First-principles data

Formula, Symmetry, System, Method, Remark, Result, experiment
Ca2Fe2O5, Fmmm, -, r2SCAN+U, -, cell volume per atom 12.5 Å3/atom, Ca2Fe2O5 (Pnma): volume 12.40 Å³/atom (diffraction)
"a-SiO2-Ta2O5-HfO2 (21.3 mol% HfO2 and 18.3 mol% Ta2O5, balance SiO2)", -, -, r2SCAN+rVV10, a learned potential made the glass, harmonic lattice specific heat C_V at 500 K 0.477 J/(g K); harmonic lattice specific heat C_V at 600 K 0.501 J/(g K), -
Zr4N(010) surface, Cmce, "top layer Zr, then Zr and N", r²SCAN, -, specific surface energy 1.71 J m⁻², -
MgRh2RuO6, R3, -, r2SCAN shifted to the HSE06 gap, -, refractive index in the long-wavelength limit 3.03; clamped-ion dielectric permittivity ε(∞) 9.19; refractive index n (λ = 589 nm) 3.05; long-wavelength refractive-index anisotropy 0.155; Δn(589 nm) 0.508; direct absorption onset at α = 1 μm⁻¹ 1.77 eV, -
YbCdGe, P31m, -, r²SCAN, doubtful: two programs disagree under PBEsol, average DOS within approximately ±0.4 eV of the Fermi level 3.103 states/eV per atom, -
V6Mo5Ge, Immm, -, r²SCAN, -, calculated energy band gap 0.00 eV, -
Ca3TeSeS, Imm2, (010) surface, r²SCAN, -, surface ionization potential 4.50 eV, -
Cs3Cd2GeCl9, P-3m1, -, r2SCAN+rVV10, -, m_e* in the ab plane 0.33 m_e; m_e*[001] 0.29 m_e, -